Simulation summary

PuBr3-type DyCl3
functional: r²SCAN+rVV10
cell volume per atom: 23.5 Å^3/atom
lab value: volume = 23.97 Å³/atom (diffraction)

CaF2-type NiSi2
functional: PBEsol+SOC
calculated E_g: 0.00 eV

CuS2 (Pnnm)
functional: r2SCAN
plasma energy ħω_p along a: 5.6 eV
Drude plasma frequency along b: 4.4 eV
plasma energy along the c axis: 4.8 eV

Ho2Cu(SO4)2(TeO3)2 (P-1, no. 2), 600 K
functional: r2SCAN
κ_L along a: 1.6 W m-1 K-1
lattice thermal conductivity along the b axis: 1.1 W m-1 K-1
κ_lat (c axis): 1.1 W m-1 K-1